Calculated properties

Crystal	Space group	Case	Theory	Computed E_gap with SO coupling [eV]	observed
pyrite copper ditelluride	-	-	r2SCAN	0.00	band gap 0 eV (a metal, no gap)
HfZr2Ga	P4/mmm	-	r2SCAN	0.00	-
MgGe0.125Si0.875As2	I-42d	random alloy	HSE06	1.78	-
Ni5IrPt6	Immm	-	r2SCAN	0.00	-
ordered SnSe0.8S0.2	C2/m	-	HSE06	0.18	-
Ta2Mn21C6	Fmm2	-	r2SCAN	0.00	-
Ca3Pd4Sn7	C2/m	-	r2SCAN	0.00	-
Y2Pd4AlSn3	P-4m2	-	r2SCAN	0.00	-